First-principles data

olivine-type Cd2GeO4 (Pnma) by r2SCAN+rVV10 => volume 13.6 Å³ per atom [experiment: volume = 13.54 Å³/atom (diffraction)]
orthorhombic Ba1 In1 Si2 Y3 (Pmc21) by r2SCAN => volume 28.3 Å³ per atom
tetragonal Ge1 Li2 Mo1 N4 (I-4), +1% biaxial strain parallel to (001) by HSE06 => volume 11.9 Å³ per atom
monoclinic Ba2 La1 Nb1 O6 (C2/m) by HSE06 => volume 16.0 Å³ per atom [experiment: volume = 16.10 Å³/atom (diffraction)]
tetragonal Sb1 Ti1 V1 (I4/mmm) by r2SCAN => volume 17.9 Å³ per atom
orthorhombic Ce1 Se3 Yb1 (Cmcm) by r2SCAN+rVV10 => volume 26.1 Å³ per atom [experiment: volume = 25.98 Å³/atom (diffraction)]
tetragonal Al2 Ni1 Pt1 (P4/mmm) by PBEsol => volume 13.1 Å³ per atom
BaGe(SO4)2 (R-3m) by r2SCAN => volume 13.0 Å³ per atom
orthorhombic Cl8 F3 H1 La4 (Imm2), under 1 GPa by MACE-MPA-0+D3(BJ) (machine-learned potential) => volume 22.8 Å³ per atom
monoclinic Ag2 Mn1 Ni1 O4 (P2/m) by r2SCAN+U => volume 11.8 Å³ per atom
monoclinic Au1 Cs1 P1 Rb1 (P21/m) by r2SCAN+rVV10 => volume 32.1 Å³ per atom
In5AlP6 (Pmm2) by PET-OMAD-S (machine-learned potential) => volume 24.5 Å³ per atom
V2O4.625Te0.375 (Pmmn), randomly substituted solid solution by r2SCAN+rVV10 (remark: The cell didn't keep the structure that is given, since its atoms moved up to 1.3 Å from their sites, so its values are those of a distorted form) => volume 13.8 Å³ per atom
cubic ytterbium stannate (Fd-3m) by r2SCAN => volume 12.5 Å³ per atom
Sr3P2 (P-3m1) by r2SCAN (remark: doubtful: it relaxed to a cell whose proportions differ from the given one's by over 8%) => volume 31.6 Å³ per atom
MoSe0.229S1.771 (R3m), randomly substituted solid solution by r2SCAN+rVV10 => volume 18.4 Å³ per atom
InAl5N4P2 (R3) by PBEsol => volume 15.0 Å³ per atom
orthorhombic Ag1 Pu1 S4 Y1 (Imma) by r2SCAN+rVV10 => volume 25.0 Å³ per atom
trigonal Cu1 Mn1 S1 Te1 (P3m1) by r2SCAN => volume 23.1 Å³ per atom
monoclinic Hf1 O7 Si2 V1 (C2) by r2SCAN => volume 11.6 Å³ per atom
tetragonal Cr4 Ru1 V5 (P4/mmm) by r2SCAN => volume 12.8 Å³ per atom
Ta2Ru3IrCo2 (Pmm2) by r2SCAN => volume 13.7 Å³ per atom
monoclinic Cr1 F5 Mn1 (C2/c) by r2SCAN+U => volume 12.8 Å³ per atom [experiment: volume = 13.26 Å³/atom (diffraction)]
hexagonal Co1 In1 (P6/mmm) by revTPSS => volume 16.9 Å³ per atom